Simulation summary

Q: What does r²SCAN give for monoclinic Sc<sub>2</sub>O<sub>3</sub>?
A: The elastic shear modulus is 85 GPa and the Young's modulus (Y) is 221 GPa.
Experiment gives Sc2O3 (Ia-3) a shear modulus of 90.5 GPa (on a polycrystal) and a Young's modulus of 225 GPa (ceramic).

Task: estimate the r2SCAN+rVV10 result for Y<sub>2</sub>MnSe<sub>4</sub> (Fd-3m).
Answer: mean Y on-site force constant 128 N/m, mean Mn on-site force constant 84 N/m and mean Se on-site force constant 99 N/m

Q: What does HSE06+D3 give for a sheet of Te<sub>2</sub>As<sub>2</sub>Se (R-3m) (thickness 1 layer)?
A: The cleavage energy E<sub>cl</sub> is 0.26 J m⁻².

Task: estimate the r2SCAN+rVV10 result for C14H14N4O6 (P-1).
Answer: E<sub>form</sub> -0.14 eV per atom

Q: What does r²SCAN give for YAl6Si18O2N30 (P1)?
A: The yttrium electric field gradient (V<sub>zz</sub>) is -8.78 ×10²¹ V/m² and the asymmetry parameter of the electric field gradient at Y is 0.63.

Task: estimate the r²SCAN result for Mg<sub>2</sub>OSe (Pmmn).
Answer: bulk modulus K 90 GPa

Q: What does HSE06 + SOC give for electrons in anti-K2NiF4-type Sr<sub>4</sub>Sb<sub>2</sub>O?
A: The maximum power factor divided by relaxation time at 300 K is 2.5 ×10¹⁰ W/(m K² s), the maximum power factor divided by relaxation time at 600 K is 7.7 ×10¹⁰ W/(m K² s) and the maximum power factor divided by relaxation time at 900 K is 18 ×10¹⁰ W/(m K² s).

Task: estimate the r²SCAN result for a-B<sub>21</sub>Co<sub>12</sub>Fe<sub>67</sub> (remark: a learned potential made the glass).
Answer: harmonic vibrational heat capacity per unit mass at 500 K 0.501 J/g·K and harmonic vibrational heat capacity per unit mass at 600 K 0.510 J/g·K

Task: estimate the r2SCAN+rVV10 result for La4Mg3In (R-3m).
Answer: elastic shear modulus 22 GPa and Young's modulus (Y) 55 GPa

Q: What does r2SCAN+rVV10 shifted to the HSE06 gap give for Rb<sub>2</sub>Na<sub>2</sub>CdP<sub>2</sub> (R-3m)?
A: The ordinary index n<sub>o</sub> at 589 nm (E ⊥ c) is 2.57 and the index of refraction along c at a wavelength of 589 nm is 3.22.

Q: What does BEEF-vdW give for FeIr3 (P4/mmm) (+0.75% biaxial strain in the (001) plane)?
A: The volume per atom is 14.2 Å3/atom.

Q: What does r2SCAN+U give for CaMnFe<sub>4</sub>O<sub>8</sub> (R3m)?
A: The highest magnetic moment on any atom is 4.05 μ_B, the μ_0M_s is 0.00 T and the ferromagnetic stabilization energy relative to the lowest competing magnetic order is -132 meV per magnetic atom.

Q: What does r²SCAN give for MgInRhO<sub>4</sub> (P4<sub>1</sub>22)?
A: The volume per atom is 11.7 Å3/atom.

Task: estimate the HSE12s result for the (11-20) facet of SrMgPd<sub>4</sub>Sn<sub>2</sub> (R-3m) (4.5 Å thin film) (remark: doubtful).
Answer: average DOS within approximately ±0.2 eV of the Fermi level 0.408 states/eV per atom

Task: estimate the GGA-PBEsol result for Ti2Co7 (Fmmm).
Answer: a-axis length 4.385 Å, unit cell dimension b 8.112 Å, cell length c 11.58 Å, density 8.198 g cm⁻³ and mean nearest-neighbour (NN) spacing 2.317 Å

Q: What does r²SCAN give for Y<sub>7</sub>Ga<sub>3</sub>N<sub>2</sub> (Cmmm)?
A: The 400–700 nm absorption cross section per volume of a sphere in water in the small-particle limit is 16 μm²/μm³ and the 700–1350 nm absorption cross section per volume of a sphere in water in the small-particle limit is 4.0 μm²/μm³.

Task: estimate the HSE result for β-NaFeO2-type ZnGeN<sub>2</sub>.
Answer: computed direct band gap 3.28 eV, computed E<sub>g</sub>^SOC 3.28 eV, density 6.06 g cm⁻³ and energy above the convex hull of competing phases -201 meV per atom
Measurements on it find a band gap of 3.2 eV and a band gap of 3.3 eV (orthorhombic).

Q: What does r2SCAN+rVV10 give for C<sub>8</sub>H<sub>8</sub>O (P2<sub>1</sub>/c)?
A: The number of electrons in occupied 2p states per C atom is 2.8, the occupied C 2p band centre relative to the VBM is -4.16 eV, the number of electrons in occupied 1s states per H atom is 0.7, the occupied H 1s band centre relative to the VBM is -4.85 eV, the number of electrons in occupied 2p states per O atom is 4.6 and the occupied O 2p band centre relative to the VBM is -2.84 eV.

Q: What does r²SCAN give for WCo<sub>2</sub>Ni (I4/mmm)?
A: The net magnetization is 0.00 Bohr magnetons per atom.

Q: What does r2SCAN+rVV10 give for C8H9N3O (P-1)?
A: The electron density-of-states effective mass is 4.5 m_0, the effective density of states at the conduction band edge at 300 K is 2.4e+20 cm^-3, the E<sub>CB2</sub> − E<sub>CB1</sub> is 0.26 eV, the effective hole mass is 14 m_0, the m*<sub>DOS</sub>,h is 13 m_0 and the VB effective density of states at 300 K is 1.1e+21 cm^-3.

Q: What does r²SCAN give for the (103) facet of SrGeOSe<sub>2</sub> (P2<sub>1</sub>2<sub>1</sub>2<sub>1</sub>) (terminated by SrO (out of SrO<sub>2</sub>Se) over Se, Se, OSe (out of SrO<sub>2</sub>Se) and GeSe, from the bulk band edges)?
A: The VBM depth below vacuum is 6.12 eV.

Task: estimate the PBEsol+DMFT result for AgCuF<sub>3</sub> (Pm-3m).
Answer: maximum PM-phase persistent d-shell moment 0.955 μ_B and largest unscreened (instantaneous) d-shell local moment 0.978 μ_B

Q: What does r²SCAN give for In<sub>5</sub>Ga<sub>4</sub>Bi<sub>2</sub> (C2/m)?
A: The imaginary part of the interband dielectric function at 0.5 eV is 131, the imaginary part of the interband dielectric function at 0.75 eV is 93, the imaginary part of the interband dielectric function at 1 eV is 74, the imaginary part of the interband dielectric function at 1.25 eV is 59, the imaginary part of the interband dielectric function at 1.5 eV is 44 and the imaginary part of the interband dielectric function at 2 eV is 29.

Task: estimate the r2SCAN+rVV10 result for C18H18N4O4 (P-1).
Answer: formation energy relative to the convex hull 356 meV per atom, atomization energy per atom 4.86 eV per atom and density 1.49 g cm⁻³